At the PBEsol+DMFT level, monoclinic MgTiS₃ in C2/c, no. 15 (on the lattice of MgSiS3) shows a largest local d moment surviving at long times in the paramagnet of 0.061 μ_B and a largest instantaneous d-electron local moment of 1.473 μ_B.
According to r²SCAN+rVV10, recoil-free γ-ray resonance absorption by europium-151 in orthorhombic BaEuMgAs₂ in Cmc2₁, no. 36 has a Eu isomer shift δ (vs. EuF₃) of -9.4 mm/s, an electric quadrupole interaction parameter eQV_zz for europium of 11.60 mm/s, an electric field gradient Vzz at Eu of 9.23 ×10²¹ V/m² and an electric field gradient asymmetry η at the europium nucleus of 0.15.
According to HSE06, the orthorhombic In₂PAs (010) surface in Pmc2₁, no. 26 (14.6 Å film) has a calculated band gap of 1.29 eV.
According to r²SCAN, tetragonal TiAg₃ in P4/nmm, no. 129 has a N(EF) of 0.32 per eV per atom.
At the r²SCAN+rVV10 level, γ-CaCl₂·4H₂O shows a calculated band gap of 5.89 eV.
At the r²SCAN level, Hf on GaSb(110) shows an interface energy of 0.132 J m⁻².
At the r²SCAN level, rhombohedral BaSiF₆ in R3̄m, no. 166 shows an EST (hole) of 1.35 eV and a self-trapped hole level depth of 3.72 eV.
According to r²SCAN+D3(BJ), triclinic CH₃N₃O₂S in P1̄, no. 2 (at 1.5 GPa) (remark: without LO-TO splitting) has a highest phonon wavenumber at q = 0 (without LO–TO splitting) of 3196 1/cm.
According to r²SCAN, a vacancy on the In sublattice adjacent to Zn substituting for In in bixbyite In₂O₃ in Ia3̄, no. 206 (remark: the host may rearrange around Zn_In–v_In(0); the host may rearrange around v_In(+1)) has an Eb (positive if bound) for Zn_In⁻ + V_In⁺ → (Zn_In-V_In)⁰ of 1.13 eV.
At the r²SCAN+rVV10 level, monoclinic RbSrPS₄ in P2₁/m, no. 11 shows an effective hole mass parallel to b of 0.49 m_e, a hole effective mass at 2° from the a axis of 6.5 m_e and a hole effective mass mh* at 2° from the (001) normal of 44 m_e.
According to r²SCAN+rVV10, monoclinic C₅Cl₃MnO₅Sn in P2₁/c, no. 14 (-2% biaxial strain in the (001) plane) has a unit cell dimension a of 13.52 Å, a cell parameter along the b axis of 12.67 Å, a cell parameter along the c axis of 12.94 Å, a crystal density of 2.542 g cm⁻³, a ⟨dNN⟩ of 1.506 Å and a shortest Mn nearest-neighbour distance of 1.817 Å. In experiments on C5Cl3MnO5Sn (P21/c), a = 14.1, b = 13.38, c = 13.27 Å (crystal structure determination, on the paper's own axes).
According to r²SCAN, orthorhombic SmNiGa₄ in Cmcm, no. 63 has an unscreened Drude ħω_p of 4.65 eV, a minimum unscreened plasma energy over polarizations of 3.55 eV, a lowest plasmon energy of 14.40 eV, a −ε′/ε″ (633 nm) of 0.13, a solar absorptance of an opaque sample of 36 % and a daylight transmission at 10 nm thickness of 17 %.
According to PBE0, orthorhombic Fe₃Al₂Si₄ in Cmcm, no. 63 has a ΔHf of -0.04 eV atom⁻¹.
According to r²SCAN+U, orthorhombic Co₂FeO₄ in Imma, no. 74 (at 300 K) has a median mean free path Λ of thermal energy carriers of 190 nm, a κ-weighted median phonon speed of 3.8 km s⁻¹ and a median phonon lifetime (heat-carrying modes) of 41 ps.
At the HSE06 + spin-orbit coupling level, holes in monoclinic Ag₂SO₃ in P2₁/c, no. 14 shows a Seebeck coefficient (1e+18 cm⁻³ doping, 600 K) of 706 uV/K, a Seebeck coefficient (1e+19 cm⁻³ doping, 600 K) of 508 uV/K, a Seebeck coefficient (1e+20 cm⁻³ doping, 600 K) of 311 uV/K and a Seebeck coefficient (1e+21 cm⁻³ doping, 600 K) of 130 uV/K.
According to r²SCAN, Fe5Co6Al in Immm has a largest atomic magnetic moment of 3.10 μ_B, a net magnetization of 2.11 T, a magnitude of the spin polarisation of the Fermi-level density of states of 48 % and an energy of the lowest non-ferromagnetic order relative to the ferromagnetic state of 194 meV per magnetic atom.
At the HSE06 level, N substituting for O in amorphous WO (atomic ratio W:O = 25:75) (remark: this method missed its lab check; a learned potential made the glass) shows a σ of the vertical level E − EV over sites, q = 0 → +1 of 0.27 eV, a σ of the vertical level E − EV over sites, q = 0 → -1 of 0.45 eV and a σ of the vertical level E − EV over sites, q = -1 → 0 of 0.28 eV.
According to r²SCAN, BaCu4As2 in R-3m (remark: has imaginary modes; without LO-TO splitting) has a highest phonon wavenumber at q = 0 (without LO–TO splitting) of 201 1/cm.
According to r²SCAN+rVV10, As2TeSe2 in R-3m has an electric field gradient Vzz at Se of -7.87 ×10²¹ V/m² and an electric field gradient asymmetry η at the selenium nucleus of 0.00.
At the r²SCAN level, trigonal Rb₂ReF₆ in P3̄m1, no. 164 shows an electron effective mass m* of 31.00 m_e.
At the r²SCAN+rVV10 level, the orthorhombic CuI (101) surface in Pnma, no. 62 shows a surface energy of 0.22 J m⁻².
According to r²SCAN with HSE06 band edges, W substituting for Ta in Dion–Jacobson layered perovskite CsBa₂Ta₃O₁₀ (site 2h at 0.5 0.5 0.21) (remark: further charges may be stable) has a FWHM at room temperature of the luminescence from hole capture by a centre of charge 0 of 0.70 eV.
According to r²SCAN, gamma-TiCu in P4/nmm, no. 129 has a modulus of rigidity (G) of 67 GPa and a modulus of elasticity in tension of 174 GPa. In the lab, TiCu (amorphous) shows a Young's modulus of 96.7 GPa (293 K).
According to r²SCAN, CaRuSn in P4/nmm has a plasma energy of 2.08 eV, an RMS Fermi velocity of 3.61 ×10⁵ m/s, a ρ0λ product of 44.0 ×10⁻¹⁶ Ω m², a ħω_p,min of 1.24 eV, a maximum plasma energy ħω_p of 2.39 eV and a ρλ along the most favorable axis of 34.4 ×10⁻¹⁶ Ω m².